First-principles data

compound, symmetry, case, theory, remark, entropy at 298.15 K [J/(mol K)], expt.
ordered Mg2Si0.5Ge0.5, R-3m, -, DFT (PBEsol), -, 82.71, -
RuB, P-6m2, -, DFT (r2SCAN), -, 31.58, -
wurtzite zinc selenide (ZnSe), -, -, DFT-LDA, -, 71.14, "ZnSe (α, F-43m): standard entropy = 71.94 J/(mol K) (298.15 K, third law, selected value, low-temperature heat capacity)"
BaAl2S4 (barium thioaluminate), I422, -, PET-OMAD-S (machine-learned potential), -, 205.52, -
InYN2, I4_1/amd, -, DFT (r2SCAN), -, 92.64, -
ordered Sr0.5Ca0.5S, R-3m, -, PET-OMAD-S (machine-learned potential), -, 62.84, -
hcp barium (Ba), -, started as hcp, PET-OMAD-S (machine-learned potential), -, 63.93, "Ba (Im-3m): standard entropy = 62.5 J/(mol K) (298.15 K, evaluated compilation)"
GaAlN2, P3m1, -, PET-OMAD-S (machine-learned potential), -, 55.32, -
BaS (barium sulfide), P6_3/mmc, -, DFT (r2SCAN), -, 78.24, "BaS (Fm-3m): standard entropy = 78.2 J/(mol K) (298.15 K, evaluated compilation)"
AlRh2Mg, P4/mmm, -, DFT (PBEsol), -, 104.64, -
LiRbSe, P4/nmm, -, DFT (PBEsol), -, 113.22, -
hcp lead (Pb), P6_3/mmc, -, DFT (PBEsol), -, 63.11, "Pb (cubic, Fm-3m): standard entropy = 64.81 J/(mol K) (298 K)"
RbI (rubidium iodide), P6_3/mmc, -, DFT (PBEsol), -, 118.76, "RbI (cubic, Fm-3m): standard entropy = 118 J/(mol K) (298 K)"
rutile tin dioxide (SnO2), -, -, PET-OMAD-S (machine-learned potential), -, 57.00, standard entropy = 49.04 J/(mol K) (298.15 K)
VGe2 (vanadium digermanide), I4/mmm, -, DFT (r2SCAN), -, 87.60, -
SrO (strontium oxide), P6_3/mmc, started as wurtzite, DFT (r2SCAN), -, 53.36, SrO (Fm-3m): standard entropy = 54.4 J/(mol K) (298 K)
NbTiSr2O6, I4/m, -, DFT (PBEsol), -, 217.7, -
AgInS2 (silver indium sulfide), P3m1, -, DFT (r2SCAN), -, 155.76, -
Ba2OTe, P4/nmm, -, DFT (PBEsol), -, 170.12, -
TiBe5, P6/mmm, -, DFT (PBEsol), -, 70.56, -
Hf2S, P63/mmc, -, PET-OMAD-S (machine-learned potential), -, 101.55, -
VGeSi, I4mm, -, DFT (PBEsol), -, 72.33, -
NiZrSi4, R-3m, -, DFT (PBEsol), -, 136.86, -
Zr2N2S, P-3m1, -, PET-OMAD-S (machine-learned potential), -, 95.60, -
Ti2Fe3Si, P-3m1, -, PET-OMAD-S (machine-learned potential), "doubtful: differences from other cells or methods may come from unequal k-meshes, smearings or other settings", 129.48, -
O3-ScNaO2, -, -, DFT (PBEsol), -, 73.04, -
AgScSe2, P-42_1m, -, PET-OMAD-S (machine-learned potential), -, 153.12, -
Ga2SrP2, P6_3/mmc, -, DFT (r2SCAN), -, 151.85, -
CsBe4As3, P4/mmm, -, DFT (PBEsol), -, 218.08, -
Ga2BP3, P3m1, -, PET-OMAD-S (machine-learned potential), -, 131.76, -
BiAlCdTe, R3m, -, PET-OMAD-S (machine-learned potential), -, 172.16, -
Ba3Se2Te, P-3m1, -, DFT (r2SCAN), -, 283.92, -